By experiment, one obtains for KLi3Zr2Si12O30 (P6/mcc, Z = 2, diffraction) a unit cell volume of 1270 Å³.
By experiment, one obtains for FeH (P63/mmc, Z = 4, polycrystal, 90 K, neutron diffraction) a unit cell volume of 55 Å³.
By experiment, one obtains for Si3N4 (β, P63/m, Z = 2, ceramic, sintered with BeO addition, X-ray diffraction) a unit cell volume of 146 Å³.
By experiment, one obtains for C16H24Cl4N2Pd (C2, 94 atoms per cell, 296 K, diffraction) a unit cell volume of 1070 Å³.
Measurements on Al4C3 (D7_1, R-3m, hexagonal axes, 21 atoms per cell) yield a unit cell volume of 238 Å³.
By experiment, one obtains for DyFe3(BO3)4 (P3121, Z = 3, 300 K, 11B-enriched, neutron powder diffraction) a unit cell volume of 597 Å³.
Measurements on C8H10NO3 (P-1, Z = 2, 173 K, diffraction) yield a unit cell volume of 408 Å³.
By experiment, one obtains for BaCuSi2O6 (I41/acd, 160 atoms per cell, 293 K, diffraction) a unit cell volume of 2250 Å³.
Measurements on CoSe (freboldite, P63/mmc, Z = 2) yield a unit cell volume of 61 Å³.
By experiment, one obtains for Mo3Ir (Pm-3n, 8 atoms per cell, experimental value quoted from ICSD 600761) a unit cell volume of 123 Å³.
Measurements on C6H9O5N3S (Cc, Z = 4, 293 K, diffraction) yield a unit cell volume of 961 Å³.
Measurements on MgO (rock salt, Fm-3m, Z = 4, single crystal, high-resolution theta-2theta synchrotron X-ray diffraction) yield a unit cell volume of 75 Å³.
Measurements on NiH4C2S4N2 (P21/c, Z = 4, diffraction) yield a unit cell volume of 769 Å³.
Measurements on UMn2Ge2 (ThCr2Si2-type tetragonal, I4/mmm, 10 atoms per cell, powder, 300 K, X-ray diffraction) yield a unit cell volume of 172 Å³.
Measurements on Li2PtF6 (trirutile, P42/mnm, 18 atoms per cell) yield a unit cell volume of 198 Å³.
Measurements on RhGe1.5S1.5 (alloy, rhombohedral, R-3, hexagonal axes, Z = 24, 298 K) yield a unit cell volume of 1700 Å³.
Measurements on Gd3GaO6 (Cmc21, Z = 4) yield a unit cell volume of 556 Å³.
Measurements on Sr2CrOsO6 (R-3, hexagonal axes, 30 atoms per cell, 298 K, neutron powder diffraction) yield a unit cell volume of 356 Å³.
By experiment, one obtains for ZnP2 (P43212, 24 atoms per cell, quoted from Bodnar et al.) a unit cell volume of 478 Å³.
Measurements on H4C6N3Cl (P-1, 28 atoms per cell, 100 K, diffraction) yield a unit cell volume of 298 Å³.
By experiment, one obtains for ZrMo2 (C15 Laves, Fd-3m, 24 atoms per cell, polycrystal) a unit cell volume of 437 Å³.
Measurements on Mg3Cr2(SiO4)3 (knorringite, Ia-3d, Z = 8) yield a unit cell volume of 1570 Å³.
By experiment, one obtains for AuCd (CsCl type, Pm-3m, 2 atoms per cell) a unit cell volume of 37 Å³.
By experiment, one obtains for Cs3Y2I9 (Cs3Cr2Cl9 type, P63/mmc, 28 atoms per cell, single crystal, X-ray diffraction) a unit cell volume of 1300 Å³.